At the HSE level, EuB5O7F3 (Cmc21) shows a calculated electronic band gap of 4.0 eV.

According to GW (G₀W₀@r2SCAN), Gd2S3-type Y2O3 (Pnma, no. 62) (start: r²SCAN) has a calculated electronic band gap of 4.8 eV. Experimentally, Y2O3 (Ia-3) has a band gap of 5.5 eV.

At the HSE level, GdFeCl (P-3m1, no. 164) shows a calculated electronic band gap of 0.0 eV.

According to HSE, Cs2HfTaON3 (Pbca) has a calculated electronic band gap of 3.4 eV.

According to r2SCAN+rVV10, AgIn3Sn2Se8 (R3m, no. 160) has a calculated electronic band gap of 0.0 eV.

At the HSE level, Ca2ZrPbO6 (P2_1/c, no. 14) shows a calculated electronic band gap of 3.8 eV.

According to r²SCAN, Rb6Au2S (Pnnm, no. 58) has a calculated electronic band gap of 0.0 eV.

At the HSE level, Tl2Co(SO4)2·6H2O Tutton salt shows a calculated electronic band gap of 5.0 eV.

According to DD-RSH-CAM, Hf2ZrS2Se4 (C2/m) (-3% biaxial strain in the (001) plane, other dimensions held) has a calculated electronic band gap of 0.9 eV.

At the HSE level, Mn7S3Te4 (Imm2, no. 44) (remark: not the ground state) shows a calculated electronic band gap of 1.1 eV.

At the r²SCAN level, Cs6MgSn8 (Pa-3, no. 205) shows a calculated electronic band gap of 1.6 eV.

At the r²SCAN level, Ba4Au3Al (Pmm2, no. 25) shows a calculated electronic band gap of 0.0 eV.

At the GGA-PBEsol level, AgCuIn2Te4 (I-42m, no. 121) (+2% (001) biaxial strain) shows a calculated electronic band gap of 0.0 eV.

At the r²SCAN level, Mg2Ga6Sn (Imm2, no. 44) shows a calculated electronic band gap of 0.0 eV.

According to HSE, C24H32CuN4O6 (P-1, no. 2) has a calculated electronic band gap of 3.9 eV.

At the HISS level, the (110) orthorhombic BaVS3 surface (5.7 Å thick) (remark: doubtful) shows a calculated electronic band gap of 0.8 eV.

At the LDA level, ordered In0.25Al0.75P0.5Sb0.25As0.25 (Cm, no. 8) shows a calculated electronic band gap of 0.9 eV.

At the HSE level, C23H27BrO4 (P1, no. 1) shows a calculated electronic band gap of 3.8 eV.

At the HSE12 level, Mg2Cd3S3Se2 (Imm2) shows a calculated electronic band gap of 2.7 eV.

At the r2SCAN+U level, CaLa2CoO6 (P-1, no. 2) shows a calculated electronic band gap of 2.0 eV.

At the SCAN level, V5WO15 (Cm, no. 8) shows a calculated electronic band gap of 0.0 eV.

At the GGA-PBEsol level, TaMoN (P4/nmm) shows a calculated electronic band gap of 0.0 eV.

According to r2SCAN+U, ferrotapiolite (FeTa2O6) has a calculated electronic band gap of 2.1 eV.

At the HSE level, NaAlO2 (I-42d, no. 122) shows a calculated electronic band gap of 5.8 eV.

According to r2SCAN+rVV10, YBiI6 (C2) has a calculated electronic band gap of 3.0 eV.

At the r²SCAN level, Mn2As2O7 (C2, no. 5) shows a calculated electronic band gap of 1.6 eV.

At the HSE level, Cs3UCl6 (P21/c) shows a calculated electronic band gap of 2.9 eV.

According to HSE, RbIn2UBr8 (P2/m) has a calculated electronic band gap of 0.2 eV.

According to HSE06+D3(BJ), 2H-WS2 (P63/mmc) (+1.2% shear strain between [0001] and [11-20]) has a calculated electronic band gap of 1.6 eV. Experiment gives unstrained WS2 (2H, P63/mmc) a band gap of 1.35 eV.

At the HSE level, TlBi(SeO4)2 (R-3, no. 148) shows a calculated electronic band gap of 4.6 eV.

At the r²SCAN level, In2Ni2BiSb (P-4m2) shows a calculated electronic band gap of 0.0 eV.

At the TASK level, Au3PSSe3 (Cm, no. 8) shows a calculated electronic band gap of 0.3 eV.